Computed values

RhPd8As [C2/m] was studied in DFT-PBE, where its mass density equals 11.17 g/cm³ and its D(EF) equals 1.41 per eV per atom.
orthorhombic NbON (niobium oxynitride) [Pmmn] was studied in DFT-PBE, where its magnetic moment per atom equals 0.00 μ_B/atom.
ReNi4 [I4/m] was studied in DFT-PBE, where its theoretical VBM–CBM gap equals 0.00 eV.
Within PBE+D3(BJ), monoclinic ordered HfSnSe₁.₅S₂.₅ [Cm] is found to have an average distance from S to its 3 nearest neighbors of 2.567 Å and an average distance from Se to its 3 nearest neighbors of 2.687 Å.
Within GLLB-SC, a sheet of SnGeBi4Te8 is found to have a theoretical VBM–CBM gap of 0.46 eV.
Within DFT (r2SCAN), hexagonal RuAl (ruthenium aluminide) [P-6m2] is found to have a lowest optical phonon frequency at Γ (imaginary shown as negative) of 235.4 cm⁻¹, a phonon contribution to the basal-plane electrical resistivity at room temperature of 18.27 uOhm cm, an e-ph resistivity at room temperature (I ∥ c) of 1.516 uOhm cm, an EPC constant λ of 0.319 and an electron mean free path (EMFP) at room temperature of 18.49 nm. Measurements on RuAl (Pm-3m) find a resistivity of 14.3 μΩ cm (polycrystal, 300 K, van der Pauw).
Within DFT (LDA), Li2O [Fm-3m] is found to have an elastic tensor component C44 of 67.52 GPa, a Hill-averaged Poisson ratio of 0.171, a longitudinal acoustic velocity (polycrystalline average) of 9.583 km s⁻¹, a S-wave velocity of the polycrystalline material of 6.038 km s⁻¹ and an elastic-constant Debye temperature TD of 1007 K. Experiment gives Li2O (Fm-3m) a C44 of 59 GPa (300 K, inelastic neutron scattering).
Within DFT (r2SCAN), cubic ordered Ti₀.₅Zr₀.₅Ni [Fm-3m] is found to have an enthalpy of formation of -0.30 eV atom⁻¹.
orthorhombic Li₅NBr₂ [Immm] was studied in DFT (r2SCAN), where its mass density equals 2.52 g/cm³, its formation energy with respect to competing phases equals -13 meV atom⁻¹ and its cohesive energy per atom equals 3.04 eV atom⁻¹.
Within revTPSS, Ni3S2 [R32] is found to have a near-Fermi-level density of states (DOS, window half-width ≈ 0.2 eV) of 0.386 states/eV per atom.
tetragonal K₅PdSbH₂ [P4/mmm] was studied in DFT (r2SCAN), where its magnetic moment per atom equals 0.00 μ_B/atom.
tetragonal Ta₂Si (ditantalum silicide) [I4/mcm] (12 GPa) was studied in DFT-PBEsol, where its near-Fermi-level density of states (DOS, window half-width ≈ 0.2 eV) equals 0.529 states/eV per atom, its intraband plasma frequency ωp (isotropic average) equals 3.496 eV, its basal-plane Drude plasma energy ħω_p equals 3.184 eV, its c-axis unscreened plasma energy equals 4.047 eV, its direction-averaged ρλ equals 17.33 10⁻¹⁶ Ω m² and its resistivity–mean free path product in the basal plane equals 18.95 10⁻¹⁶ Ω m².